Computed values

Task: estimate the r²SCAN+rVV10 result for RbKPdSe2 [Imm2].
Answer: energy above the convex hull 6 meV per atom, energy of cohesion 3.36 eV atom⁻¹ and crystal density 4.66 g/cc

Q: What does r²SCAN+rVV10 give for RbTaOCl4 [C2]?
A: The electron m* at 9° relative to the c axis is 0.90 mₑ, the electron effective mass me* along the b direction is 4.0 mₑ and the CB effective mass me* at 9° from the a* direction is 6.4 mₑ.

Q: What does r2SCAN meta-GGA give for a statistically disordered mixed crystal of Ag2Zn0.5Fe0.5SiS4 [No. 7]?
A: The atomic volume is 20.8 Å³ per atom.

Q: What does HSE06 hybrid DFT give for Ti2Sn3O10 [Cmm2]?
A: The electronic dielectric constant is 4.60, the frequency of the lowest Γ-point optical mode is -13 cm⁻¹ and the maximum zone-center phonon frequency with LO-TO splitting is 797 cm⁻¹.

Task: estimate the LAK result for Ni6TiSi4 [No. 187] (remark: doubtful: it includes the strain energy of another functional's geometry).
Answer: E_form -0.47 eV atom⁻¹

Q: What does r2SCAN meta-GGA give for PdSnSe [No. 198]?
A: The Se 4p electron count per atom (filled states) is 4.5 and the band center ε_4p − EF of occupied Se states is -3.29 eV.

Task: estimate the r2SCAN meta-GGA result for CuGaRhO4 [No. 91] (temperature: 600 K).
Answer: 50% quantile of the κL-weighted phonon frequency distribution for a 100 nm grain size 56 cm⁻¹ and 90% quantile of the κL-weighted phonon frequency distribution for a 100 nm grain size 188 cm⁻¹

Q: What does the study of doping limits (r²SCAN+rVV10, against HSE06's band edges) give for CsDyZnSe3 [No. 63]?
A: The n-type doping limit below the CBM is 0.54 eV, the p-type dopability limit above the valence band edge is -0.21 eV and the larger of the n-type and p-type doping limits is 0.54 eV.

Task: estimate the r2SCAN meta-GGA result for YZnSn [No. 194].
Answer: electronic density of states near the Fermi level (within about 0.2 eV) 0.437 states/eV per atom

Task: estimate the MACE-MPA-0 (machine-learned potential) result for CoB [No. 63].
Answer: atomic volume 7.9 Å³ per atom
As measured, CoB (Pnma) has a volume of 7.86 Å³/atom (diffraction).

Task: estimate the r2SCAN meta-GGA result for a WVO4(110) slab [No. 109] (thickness t = 7.1 Å).
Answer: nearest-neighbor distance averaged over all atoms 1.879 Å, distance between the top and bottom atomic planes of the slab 7.277 Å and separation of the closest pair of atoms 1.842 Å

Q: What does r2SCAN meta-GGA give for the (100) surface of CdTiO3 [Pnma]?
A: The surface ionization potential (IP) is 6.60 eV.

Q: What does r²SCAN with spin–orbit coupling give for p-type transport in 3R-Ta2CS2 (remark: The undoped crystal's own electrons and holes change the coefficient by 10 μV/K or more up to 10²¹ per cm³ at 300 K, up to 10²¹ at 600 K and up to 10²¹ at 900 K, and the second set's often at heavier doping and lower temperature too. Those values, of which some even have their sign reversed, hang on the overlap, and on giving electrons and holes the same relaxation time. r2SCAN can close a real gap)?
A: The thermopower S with 1e+18 carriers/cm³ at 600 K is -18 uV/K, the thermopower S with 1e+20 carriers/cm³ at 600 K is -19 uV/K and the thermopower S with 1e+21 carriers/cm³ at 600 K is -20 uV/K.

Q: What does r²SCAN+U give for BaDy2NiO5 [Immm]?
A: The net magnetic moment excluding 4f moments is 0.00 μB per formula unit.

Q: What does r²SCAN+DMFT at 600 K with U = 4.2 eV and no U on the anions give for MgMo2O4 [No. 227] (u: 4.2, double counting: following, bands: r2scan, kelvin: 600, wavelength: 633) (remark: as a metal, which may be false)?
A: The paramagnetic gap from the DMFT optics calculation is 0.0 eV, the reflectance at a wavelength of 633 nm from dynamical mean-field theory is 26 %, the α(633 nm) from DMFT is 21.8 per μm, the conductivity spectral weight from 0 to 0.5 eV in DMFT, normalised to its band-theory value is 69 %, the α_sol (flat metal surface, DMFT) is 58 % and the visible light transmittance of a 10 nm metal film (DMFT) is 84 %.

Q: What does r²SCAN+rVV10 give for Cd(PF6)Cl [P1]?
A: The electron density-of-states effective mass is 0.62 mₑ, the NC (300 K) is 1.2e+19 cm^-3, the energy separation to the next conduction band is 4.13 eV, the hole effective mass is 13 mₑ, the valence band DOS mass is 19 mₑ and the Nv at 300 K is 2.1e+21 cm^-3.

Q: What does r2SCAN meta-GGA give for Sc4AuZn3 [No. 123]?
A: The plasma frequency is 3.21 eV, the square root of the mean-square Fermi velocity is 3.76 ×10⁵ m/s, the figure of merit ρ0λ is 19.4 ×10⁻¹⁶ Ω m², the minimum plasma frequency is 3.12 eV, the largest intraband plasma frequency is 3.38 eV and the best-axis ρλ is 18.9 ×10⁻¹⁶ Ω m².

Q: What does r²SCAN shifted to the HSE06 gap with spin–orbit coupling give for RbK2Ag3Bi2 [No. 166]?
A: The refractive index extrapolated to infinite wavelength is 3.14, the electronic dielectric constant is 9.85, the index of refraction n for 589 nm light is 4.50, the static electronic birefringence is 0.146, the birefringence (λ = 589 nm) is 0.682 and the direct absorption onset at α = 1 μm⁻¹ is 1.22 eV.

Q: What does r²SCAN with HSE06 band edges give for N on O's site in Rh2O3 [Pbcn] (site 8d at 0.15 0.11 0.39, in the growth that favours it most)?
A: The defect formation energy at mid-gap is 1.78 eV.

Task: estimate the DFT (PBEsol) result for W substituting for Ta (next to 2 Nb, 8 Ta and 4 V) in Ta3NbV [C2/m] (8.33% W) (remark: doubtful: the k-mesh, or the interpolation on it, may be too coarse).
Answer: electronic density of states near the Fermi level (within about 0.4 eV) 1.318 states/eV per atom

Task: estimate the r²SCAN+rVV10 result for Y6As2PTe3 [No. 12].
Answer: mean Y Bader volume 16.2 Å³, mean As Bader volume 33.8 Å³, mean P Bader volume 31.9 Å³ and mean Te Bader volume 39.8 Å³

Q: What does DFT-LDA give for ZnSbP [R3m]?
A: The atomic volume is 19.8 Å³ per atom.

Task: estimate the r2SCAN meta-GGA result for Ba3Pd4Si4 [No. 71].
Answer: incompressibility 75 GPa

Task: estimate the r2SCAN meta-GGA result for ScF3 [Pm-3m].
Answer: incompressibility 99 GPa
In the lab, ScF3 (Pm-3m) shows a bulk modulus of 61 GPa (290 K, neutron powder diffraction).